Simulation summary

1. In2P4Sr3 [C2/c]: HSE calculated smallest direct gap 1.82 eV, calculated Eg^SOC 1.81 eV
2. elemental nitrogen [P4_2/mnm]: HSE calculated smallest direct gap 9.34 eV; vs measured: N2 (Pa-3): optical gap = 8.5 eV (film, 6 K, VUV absorption)
3. ZrCuSiAs-type LaMnAsO [P4/nmm]: HSE calculated smallest direct gap 1.77 eV; vs measured: band gap = 1.0 eV (approximate)
4. GeKScSe3 [P2_1/m]: HSE calculated smallest direct gap 1.60 eV, calculated Eg^SOC 1.52 eV
5. CsNbO8P2 [C2/m]: GW (G0W0@r²SCAN) calculated smallest direct gap 5.48 eV, Z(VBM) 0.76, spectral weight of the quasiparticle peak at the CBM 0.78, calculated Eg^SOC 5.39 eV, calculated direct band gap with SOC 5.46 eV
6. As4BaNa2 [C2/c]: r²SCAN+rVV10 calculated smallest direct gap 0.89 eV
7. CdInSbTe [R3m]: HSE calculated smallest direct gap 0.82 eV
8. Ge2Li4S4Te3Zn [C2]: HSE calculated smallest direct gap 2.84 eV, calculated Eg^SOC 2.52 eV